Co8Mn3Si5 [Pm-3m] | DFT (r2SCAN) | largest atomic moment: 3.19 μB | magnetisation: 1.15 T | size of the spin polarisation at Fermi level: 100 % | lead of parallel spins over the best other order: 90 meV per magnetic atom
RbRe2O6 [Fd-3m] | DFT (r2SCAN) | largest atomic moment: 0.69 μB | magnetisation: 0.26 T | size of the spin polarisation at Fermi level: 92 % | lead of parallel spins over the best other order: 40 meV per magnetic atom
Gd2C [R-3m] | vdW-DF-cx | largest atomic moment: 6.99 μB | magnetisation: 2.60 T | size of the spin polarisation at Fermi level: 3 % | lead of parallel spins over the best other order: 30 meV per magnetic atom; vs expt.: saturation moment per atom 5.2 μB (anti-CdCl2-type layered rhombohedral, single crystal, 2 K, vibrating sample magnetometry)
Co6C9H14Se6 [Cm] | DFT (r2SCAN) | largest atomic moment: 1.92 μB | magnetisation: 0.00 T